Simulation summary

YScCF₂ (space group P3m1) by r2SCAN (remark: without LO-TO splitting) -> ω_max(Γ) 585 cm^-1
BaCdPH (space group P6₃mc) by r2SCAN (remark: without LO-TO splitting) -> ω_max(Γ) 1223 cm^-1
CuSnBi (space group F4̄3m) by HSE06 (remark: without LO-TO splitting) -> ω_max(Γ) 107 cm^-1
Co₂AlSi (space group Fm3̄m), +1.6% biaxial strain in the (110) plane, other dimensions held by PBEsol (remark: without LO-TO splitting) -> ω_max(Γ) 360 cm^-1
InGaAsP (space group P4̄m2), +1.5% uniaxial strain along [001] by PET-OMat-S (machine-learned potential) (remark: without LO-TO splitting) -> ω_max(Γ) 325 cm^-1
Cs₃KRb₂Au₃F₃ (space group Cm) by r2SCAN (remark: without LO-TO splitting) -> ω_max(Γ) 198 cm^-1
SrCa₃F₈ (space group Pm3̄m) by r2SCAN (remark: without LO-TO splitting) -> ω_max(Γ) 398 cm^-1
CsK2P (space group Fm-3m) by BEEF-vdW (remark: without LO-TO splitting) -> ω_max(Γ) 114 cm^-1
YbIn2Sb2 (space group P-3m1), on the lattice of YbCd2Sb2 by MACE-MPA-0 (machine-learned potential) (remark: without LO-TO splitting) -> ω_max(Γ) 123 cm^-1
K2SO4 (space group Pnma) by MS2 (remark: without LO-TO splitting) -> ω_max(Γ) 1155 cm^-1; vs experimental value: highest zone-centre phonon = 1146 cm⁻¹ (powder, Raman)
SrAu2Te2 (space group I41/amd) by r2SCAN+rVV10 (remark: has imaginary modes; without LO-TO splitting) -> ω_max(Γ) 201 cm^-1
L10 NiFe, -3% uniaxial strain along [100] by r2SCAN (remark: without LO-TO splitting) -> ω_max(Γ) 308 cm^-1
SrHSeBr (space group P63mc) by PBEsol (remark: without LO-TO splitting) -> ω_max(Γ) 2361 cm^-1
bixbyite-type Fe₂O₃ by PBEsol (remark: doubtful; without LO-TO splitting) -> ω_max(Γ) 584 cm^-1; vs experimental value: highest zone-centre phonon = 635 cm⁻¹ (powder, Raman)
K₂PdSe₂ (space group Immm) by CHGNet 0.3.0 (machine-learned potential) (remark: without LO-TO splitting) -> ω_max(Γ) 203 cm^-1
Sr₂Cr₃O₈ (space group P1̄) by r2SCAN+U (remark: without LO-TO splitting) -> ω_max(Γ) 692 cm^-1
C7H11NO4 (space group P21), at 2 GPa by r2SCAN+D3(BJ) (remark: without LO-TO splitting) -> ω_max(Γ) 3620 cm^-1
In₂SnS₄ (space group Cmcm) by r2SCAN (remark: has imaginary modes; without LO-TO splitting) -> ω_max(Γ) 308 cm^-1
oldhamite (CaS) by PET-OMat, harmonic, on a structure that the potential relaxed and DFT didn't (remark: without LO-TO splitting) -> ω_max(Γ) 217 cm^-1; vs experimental value: highest zone-centre phonon = 229 cm⁻¹ (single crystal, infrared reflection)
NdTeO₃Br (space group P4/nmm) by r2SCAN+rVV10 (remark: has imaginary modes; without LO-TO splitting) -> ω_max(Γ) 641 cm^-1
Zr6AgAu (space group Pm-3) by PET-MAD-S 1.6 (machine-learned potential) (remark: without LO-TO splitting) -> ω_max(Γ) 205 cm^-1
GaH₂(BH₄) (space group C2/c) by r2SCAN+rVV10 (remark: without LO-TO splitting) -> ω_max(Γ) 2531 cm^-1
Mg3La (space group Pm-3m) by PBEsol (remark: without LO-TO splitting) -> ω_max(Γ) 200 cm^-1
LaYCu₂S₄ (space group P3̄m1) by r2SCAN (remark: without LO-TO splitting) -> ω_max(Γ) 434 cm^-1
Au2AgIn2Sn (space group P-4m2), -0.75% biaxial strain in the (001) plane by r2SCAN (remark: without LO-TO splitting) -> ω_max(Γ) 150 cm^-1
TaFeNiAl (space group F-43m) by r2SCAN (remark: without LO-TO splitting) -> ω_max(Γ) 320 cm^-1
LiAuP₂ (space group C2/m) by SevenNet-0 (machine-learned potential) (remark: without LO-TO splitting) -> ω_max(Γ) 385 cm^-1
Ca₂SnO₄ (space group Cmce) by r2SCAN (remark: has imaginary modes; without LO-TO splitting) -> ω_max(Γ) 753 cm^-1
Ga₄Cd (space group C2/m) by PET-OMat-S (machine-learned potential) (remark: without LO-TO splitting) -> ω_max(Γ) 180 cm^-1
epsilon-Cu₃Sn (space group Pmmn), -2.4% biaxial strain in the (010) plane by MACE-MPA-0 (machine-learned potential) (remark: without LO-TO splitting) -> ω_max(Γ) 216 cm^-1
Ag₂In₂SeS₃ (space group C2), +0.5% biaxial strain in the (001) plane by SevenNet-l3i5 (machine-learned potential) (remark: without LO-TO splitting) -> ω_max(Γ) 287 cm^-1
GeSbTe₃ (space group R3m) by r2SCAN+rVV10 (remark: without LO-TO splitting) -> ω_max(Γ) 193 cm^-1